barite (BaSO4): theory against experiment

Formation energy. Calculations give -2.235 eV/atom with PBE, -2.407 eV/atom with SevenNet-0+D3(BJ) (machine-learned potential), -2.44 eV/atom with RPA, on the r2SCAN structure, -2.612 eV/atom with LDA, -2.366 eV/atom with rev-vdW-DF2, -2.247 eV/atom with revTPSS, -2.355 eV/atom with PBEsol, -2.363 eV/atom with PBE0, -2.453 eV/atom with r²SCAN, -2.35 eV/atom with HSE06, -2.518 eV/atom with r2SCAN+D3(BJ), -2.506 eV/atom with r2SCAN0, -2.515 eV/atom with r2SCAN+rVV10 and -2.315 eV/atom with vdW-DF2. Measurements give -1473.2 kJ/mol, or -2.5448 eV/atom (formation enthalpy, 298 K), -1465 kJ/mol, or -2.531 eV/atom (formation enthalpy, 298.15 K) and -1473 kJ/mol, or -2.544 eV/atom (formation enthalpy, barite, 298 K).

Longitudinal speed of sound. Calculations give 4.38 km/s with r²SCAN. Experiment gives 4.37 km/s (barite, isotropic polycrystal average) and 4.49 km/s (barite).

Highest zone-center phonon (calculated without LO-TO splitting). Calculations give 1224 cm⁻¹ with r²SCAN. In the lab it is 1166 cm⁻¹ (295 K, Raman spectroscopy).

Static dielectric constant. Calculations give 10.3 with r2SCAN+D3, 10.5 with r2SCAN+D4, 11.6 with LDA, 13.2 with revPBE+D3, 9.92 with r2SCAN+rVV10, 10.7 with r2SCANh, 14 with HSE06, 14.2 with PBEsol, 13 with PBE+D3, 10.4 with r2SCAN0, 13.7 with PBE0, 11 with r²SCAN, 12.3 with HSEsol and 11 with HSE06+D3. Experiment gives 7.63 (principal axis III) and 7.7 (barite, single crystal, principal axis 3).

Shear modulus. Calculations give 14 GPa with PBEsol, 18.8 GPa with LDA, 15.7 GPa with HSE06, 10.4 GPa with PBE, 16 GPa with revTPSS, 16.2 GPa with PBE0, 18.5 GPa with revPBE+D3, 16.9 GPa with BEEF-vdW, 20 GPa with r²SCAN, 20.2 GPa with rev-vdW-DF2, 20.9 GPa with optB86b-vdW, 20.9 GPa with HSE06+D3, 20.7 GPa with optB88-vdW and 20.6 GPa with r2SCANh. Measurements give 23.2 GPa (barite, single crystal, 298 K, isotropic aggregate value).

Bulk modulus. Calculations give 58.1 GPa with rev-vdW-DF2, 61.2 GPa with rVV10, 53.7 GPa with PBE0, 58.6 GPa with r²SCAN, 61.1 GPa with SCAN, 51.5 GPa with revPBE+D3, 53.4 GPa with HSE06, 56.2 GPa with MS2, 59.9 GPa with vdW-DF3-opt2, 59.7 GPa with HSEsol, 63 GPa with r2SCAN+rVV10, 57.5 GPa with PBEsol, 55.2 GPa with PBE+D3 and 49.8 GPa with PBE. In the lab it is 55 GPa (barite, single crystal, 298 K, adiabatic) and 58 GPa.